Simulation summary

monoclinic Mo3Al2GeSi3 (space group C2) was studied in DFT (r2SCAN) (remark: metallic, and in good metals electrons carry most of the heat), where its B/G equals 1.37, its speed of sound (longitudinal) equals 7.67 km s⁻¹, its transverse elastic wave velocity v_t equals 4.66 km s⁻¹, its average speed of sound equals 5.15 km s⁻¹, its Debye temperature equals 634 K and its minimal lattice thermal conductivity (k_min) equals 1.6 W/m·K.
Within DFT (r2SCAN), orthorhombic Ca3VN3 (space group Cmcm) is found to have a B/G of 1.72, a speed of sound (longitudinal) of 7.24 km s⁻¹, a transverse elastic wave velocity v_t of 4.14 km s⁻¹, an average speed of sound of 4.60 km s⁻¹, a Debye temperature of 545 K and a minimal lattice thermal conductivity (k_min) of 1.4 W/m·K.
Within DFT (r2SCAN), hexagonal VCoIr (space group P6_3/mmc) (remark: metallic, and in good metals electrons carry most of the heat) is found to have a B/G of 1.81, a speed of sound (longitudinal) of 5.85 km s⁻¹, a transverse elastic wave velocity v_t of 3.30 km s⁻¹, an average speed of sound of 3.67 km s⁻¹, a Debye temperature of 471 K and a minimal lattice thermal conductivity (k_min) of 1.3 W/m·K.
monoclinic Ta5Mo (space group C2/m) was studied in DFT (r2SCAN) (remark: metallic, and in good metals electrons carry most of the heat), where its B/G equals 3.17, its speed of sound (longitudinal) equals 4.37 km s⁻¹, its transverse elastic wave velocity v_t equals 2.06 km s⁻¹, its average speed of sound equals 2.32 km s⁻¹, its Debye temperature equals 265 K and its minimal lattice thermal conductivity (k_min) equals 0.70 W/m·K.
monoclinic Sr2GaGe (space group P2_1/m) was studied in DFT (r2SCAN) (remark: metallic, and in good metals electrons carry most of the heat), where its B/G equals 1.33, its speed of sound (longitudinal) equals 4.17 km s⁻¹, its transverse elastic wave velocity v_t equals 2.56 km s⁻¹, its average speed of sound equals 2.82 km s⁻¹, its Debye temperature equals 271 K and its minimal lattice thermal conductivity (k_min) equals 0.54 W/m·K.
Within DFT (r2SCAN), orthorhombic potassium cyanide (KCN) (space group Pmmn) is found to have a B/G of 2.88, a speed of sound (longitudinal) of 4.01 km s⁻¹, a transverse elastic wave velocity v_t of 1.95 km s⁻¹, an average speed of sound of 2.19 km s⁻¹, a Debye temperature of 231 K and a minimal lattice thermal conductivity (k_min) of 0.55 W/m·K. Experimentally, KCN (NaCl structure, Fm-3m) has a Debye temperature of 123 K (from elastic constants, from measured elastic constants).
Within DFT (r2SCAN), tetragonal MnTiN2 (space group I4_1/amd) (remark: metallic, and in good metals electrons carry most of the heat) is found to have a B/G of 1.56, a speed of sound (longitudinal) of 8.45 km s⁻¹, a transverse elastic wave velocity v_t of 4.97 km s⁻¹, an average speed of sound of 5.51 km s⁻¹, a Debye temperature of 773 K and a minimal lattice thermal conductivity (k_min) of 2.3 W/m·K.
Within DFT (r2SCAN), hexagonal ScTi3 (space group P6_3/mmc) (remark: metallic, and in good metals electrons carry most of the heat) is found to have a B/G of 1.96, a speed of sound (longitudinal) of 5.97 km s⁻¹, a transverse elastic wave velocity v_t of 3.29 km s⁻¹, an average speed of sound of 3.66 km s⁻¹, a Debye temperature of 410 K and a minimal lattice thermal conductivity (k_min) of 0.99 W/m·K.
Within DFT (r2SCAN), trigonal titanium dioxide (TiO2) (space group P3_121) is found to have a B/G of 0.70, a speed of sound (longitudinal) of 2.95 km s⁻¹, a transverse elastic wave velocity v_t of 2.07 km s⁻¹, an average speed of sound of 2.25 km s⁻¹, a Debye temperature of 256 K and a minimal lattice thermal conductivity (k_min) of 0.58 W/m·K. Experiment gives TiO2 (P42/mnm) a longitudinal speed of sound of 9.26 km/s (Voigt-Reuss-Hill average of measured elastic constants) and a transverse speed of sound of 5.14 km/s (Voigt-Reuss-Hill average of measured elastic constants). Experiment gives TiO2 (phase not stated) a Debye temperature of 760 K (limit as T approaches 0 K).
Within DFT (r2SCAN), KNbO(P2O7) (space group P21/c) is found to have a B/G of 1.69, a speed of sound (longitudinal) of 4.44 km s⁻¹, a transverse elastic wave velocity v_t of 2.56 km s⁻¹, an average speed of sound of 2.84 km s⁻¹, a Debye temperature of 343 K and a minimal lattice thermal conductivity (k_min) of 0.87 W/m·K.
triclinic C20H40N4P2 (space group P-1) was studied in r2SCAN+rVV10, where its B/G equals 1.90, its speed of sound (longitudinal) equals 3.96 km s⁻¹, its transverse elastic wave velocity v_t equals 2.20 km s⁻¹, its average speed of sound equals 2.45 km s⁻¹, its Debye temperature equals 360 K and its minimal lattice thermal conductivity (k_min) equals 1.1 W/m·K.
triclinic C8H14F2O5 (space group P-1) was studied in r2SCAN+rVV10, where its B/G equals 2.22, its speed of sound (longitudinal) equals 3.97 km s⁻¹, its transverse elastic wave velocity v_t equals 2.10 km s⁻¹, its average speed of sound equals 2.35 km s⁻¹, its Debye temperature equals 346 K and its minimal lattice thermal conductivity (k_min) equals 1.1 W/m·K.
rhombohedral potassium tetracyanocuprate(I) (K3Cu(CN)4) (space group R3c) was studied in DFT (r2SCAN), where its B/G equals 2.66, its speed of sound (longitudinal) equals 3.67 km s⁻¹, its transverse elastic wave velocity v_t equals 1.84 km s⁻¹, its average speed of sound equals 2.06 km s⁻¹, its Debye temperature equals 230 K and its minimal lattice thermal conductivity (k_min) equals 0.57 W/m·K.
Within DFT (r2SCAN), ScMg3Zn8 (space group R3m) (remark: metallic, and in good metals electrons carry most of the heat) is found to have a B/G of 1.61, a speed of sound (longitudinal) of 5.12 km s⁻¹, a transverse elastic wave velocity v_t of 2.98 km s⁻¹, an average speed of sound of 3.31 km s⁻¹, a Debye temperature of 390 K and a minimal lattice thermal conductivity (k_min) of 0.96 W/m·K.
Within r2SCAN+U, MgMn2(BO3)2 (space group R-3) is found to have a B/G of 2.28, a speed of sound (longitudinal) of 7.49 km s⁻¹, a transverse elastic wave velocity v_t of 3.94 km s⁻¹, an average speed of sound of 4.41 km s⁻¹, a Debye temperature of 613 K and a minimal lattice thermal conductivity (k_min) of 1.9 W/m·K.
Within DFT (r2SCAN), tetragonal Zr4Cu3 (space group I4/mmm) (remark: metallic, and in good metals electrons carry most of the heat) is found to have a B/G of 2.51, a speed of sound (longitudinal) of 4.97 km s⁻¹, a transverse elastic wave velocity v_t of 2.54 km s⁻¹, an average speed of sound of 2.84 km s⁻¹, a Debye temperature of 322 K and a minimal lattice thermal conductivity (k_min) of 0.81 W/m·K.